{"compound": "orthorhombic BaRhNp2S4", "space_group": "No. 63", "method": "r²SCAN", "volume [Å³/atom]": 23.7}
{"compound": "orthorhombic Ir2Ta", "space_group": "No. 62", "method": "HSE06", "volume [Å³/atom]": 15.2}
{"compound": "orthorhombic stannous fluoride", "space_group": "No. 60", "method": "r²SCAN", "volume [Å³/atom]": 22.6, "lab value": "SnF2 (P212121): volume = 18.11 Å³/atom (diffraction)"}
{"compound": "rhombohedral BaSrPtSi", "space_group": "No. 160", "method": "SCAN", "volume [Å³/atom]": 34.1}
{"compound": "hexagonal CaPt3B", "space_group": "No. 187", "method": "MACE-MPA-0 (machine-learned potential)", "volume [Å³/atom]": 15.8}
{"compound": "tetragonal TiCo4Be3", "space_group": "No. 123", "method": "PBEsol", "volume [Å³/atom]": 9.5}
{"compound": "orthorhombic Bi4Se3O4", "space_group": "No. 38", "system": "-3.6% biaxial strain in the (010) plane", "method": "HSE06", "volume [Å³/atom]": 18.8}
{"compound": "tetragonal NiIrZn2", "space_group": "No. 123", "method": "r²SCAN", "volume [Å³/atom]": 12.7}
{"compound": "tetragonal BaCaZn", "space_group": "No. 129", "method": "r2SCAN+rVV10", "volume [Å³/atom]": 35.4}
{"compound": "ternesite (calcium sulfosilicate)", "method": "r²SCAN", "volume [Å³/atom]": 13.3, "lab value": "volume = 13.44 Å³/atom (diffraction)"}
{"compound": "Ti3Ru4", "space_group": "I4/mmm", "method": "AM05", "volume [Å³/atom]": 14.1}
{"compound": "TiRhPtSn", "space_group": "I-4m2", "method": "r²SCAN", "volume [Å³/atom]": 16.0}